DFT results

Task: estimate the r2SCAN result for Zr4PdSi [#124].
Answer: elastic constant C11 207 GPa, elastic constant C12 101 GPa, elastic constant C13 81.7 GPa, elastic constant C33 224 GPa, elastic constant C44 53.6 GPa and elastic constant C66 37.1 GPa

Task: estimate the r2SCAN result for RbYbO2 [R-3m].
Answer: magnetisation μ_0M 0.18 T

Task: estimate the r2SCAN result for PbBiO2I (lead bismuth oxyiodide) [#107].
Answer: calculated electronic band gap 2.17 eV
Measurements on PbBiO2I (alloy, I4/mmm) find a band gap of 2.2 eV (absorption edge in diffuse reflectance at ambient pressure).

Q: What does r2SCAN+rVV10 give for a film of Cu(111) on CaCO3(10−14) (calcite type) (remark: this method failed a lab check: a work of adhesion's change between two substrates)?
A: The ideal work of separation is 0.59 J/m2, the work of adhesion (capped at twice the metal surface energy) is 0.59 J/m2 and the contact angle θ is 133 °.

Task: estimate the r2SCAN result for Pb3H4Br2 [#164].
Answer: electron band mass 0.75 mₑ

Task: estimate the r2SCAN result for La2MgAu4Al3 [P-4m2].
Answer: ⟨q_Bader⟩(La) 1.60 e, ⟨q_Bader⟩(Mg) 1.52 e, ⟨q_Bader⟩(Au) -2.30 e and ⟨q_Bader⟩(Al) 1.50 e

Q: What does LAK give for ScPO4 (scandium phosphate) [#180] (remark: doubtful: it includes the strain energy of another functional's geometry)?
A: The heat of formation is -3.06 eV per atom.

Q: What does r2SCAN with HSE06 band edges give for silicon on the arsenic site (Si_As) in LiAsF6 (lithium hexafluoroarsenate) [#148] (remark: further charges may be stable)?
A: The zero-phonon line (ZPL) for electron capture at q = 0 is 4.23 eV, the relaxation energy for electron capture in charge state 0 is 2.66 eV, the average phonon energy for electron capture in charge state 0 is 69 meV, the lower bound on the HR factor for electron capture at charge 0 is 38.7, the configuration-coordinate crossing-point barrier for electron capture by the 0 charge state is 0.23 eV and the emission peak energy for radiative electron capture in charge state 0 is 1.57 eV.